Computed values

formula  space group  system  method  remark  result  experiment
orthorhombic Ba₂Pt₃Ga  Pmm2  -  DFT-r2SCAN  -  lowest optical phonon at the zone centre (negative if imaginary) 46.92 cm⁻¹  -
orthorhombic BaLaZn₄  Imm2  -  DFT-r2SCAN  -  wavelength (dip in reflectance) 660 nm; reflectance (dip in reflectance) 60 %  -
triclinic Ba₂As₂TeO₉  P1̄  -  DFT-r2SCAN  -  electron Frohlich coupling 6.59; mean longitudinal polar phonon 45 meV  -
InS  R3m  -3.6% biaxial strain in the (0001) plane  HSE06+D3(BJ)  -  calculated band gap 2.39 eV  unstrained InS (orthorhombic, Pnnm): band gap = 2.11 eV (single crystal, 10 K, optical absorption)
triclinic Ba₄Si₂Te₅Se₃  P1  -  r2SCAN+rVV10 and r2SCAN  -  strongest infrared line 366 cm-1; strongest infrared line's intensity 526 km/mol; total infrared intensity 2650 km/mol; highest polar longitudinal frequency 416 cm-1  -
tetragonal CuAlSe₂(110) with a cubic NbN(100) overlayer  -  -  r2SCAN+rVV10  this method failed a lab check: work of separation  work of separation 0.98 J/m²  -
In2Se3  Cm  carriers: both  HSE06 with spin-orbit coupling where it matters, averaged at 300 K, over all directions  -  mean hole mass in HSE06 1.09 mₑ  -
orthorhombic MgHF  Pmn2₁  -  DFT-r2SCAN  -  electron mass (along a) 0.50 m_e; electron mass (along b) 0.51 m_e; electron mass (along c) 1.1 m_e  -